{"compound": "triclinic C16H13BrO2S", "space_group": "P-1, #2", "method": "r²SCAN+rVV10", "volume per atom [Å3/atom]": 10.0}
{"compound": "As2SeS2", "space_group": "P21/c", "method": "r²SCAN+rVV10", "volume per atom [Å3/atom]": 24.1}
{"compound": "monoclinic VTaC", "space_group": "P21/m, #11", "method": "optB88-vdW", "volume per atom [Å3/atom]": 12.6}
{"compound": "monoclinic Cs2LiVF6", "space_group": "C2/m, #12", "method": "r²SCAN+U", "volume per atom [Å3/atom]": 17.2}
{"compound": "tetragonal CrFe2Pd2", "space_group": "I4/mmm, #139", "system": "under an applied pressure of 3 GPa", "method": "r2SCAN", "remark": "doubtful", "volume per atom [Å3/atom]": 13.4}
{"compound": "trigonal ZnHgTe2", "space_group": "P3m1, #156", "method": "B1WC", "volume per atom [Å3/atom]": 30.8}
{"compound": "L21 Co2MnGa", "method": "HSE06", "remark": "doubtful", "volume per atom [Å3/atom]": 13.6}
{"compound": "CsBaCO3F", "space_group": "P-6m2", "method": "r2SCAN", "volume per atom [Å3/atom]": 19.8}
{"compound": "tetragonal Li2CuBiS4", "space_group": "I-42m, #121", "method": "MACE-MPA-0 (machine-learned potential)", "volume per atom [Å3/atom]": 21.7}
{"compound": "tetragonal CuMnSe2", "space_group": "I-42d, #122", "method": "r2SCAN", "volume per atom [Å3/atom]": 22.2}
{"compound": "rhombohedral Pb2CaB6O12", "space_group": "R-3, #148", "method": "r2SCAN", "volume per atom [Å3/atom]": 12.0}
{"compound": "orthorhombic Nb2Pd3", "space_group": "Immm, #71", "system": "under uniaxial strain of +3% in the [010] direction", "method": "HSE06", "volume per atom [Å3/atom]": 15.8}
{"compound": "monoclinic WTi3Si3Ge", "space_group": "Pm, #6", "method": "PBEsol", "volume per atom [Å3/atom]": 14.8}
{"compound": "MgHfIrAl", "space_group": "F-43m", "method": "r2SCAN", "volume per atom [Å3/atom]": 16.7}
{"compound": "monoclinic Pb5SnS6", "space_group": "P2/m, #10", "method": "PBEsol", "volume per atom [Å3/atom]": 25.3}
{"compound": "Sb4O5Br2", "space_group": "P21/c", "method": "r²SCAN+rVV10", "volume per atom [Å3/atom]": 20.5, "measured": "volume = 20.61 Å³/atom (293 K, diffraction)"}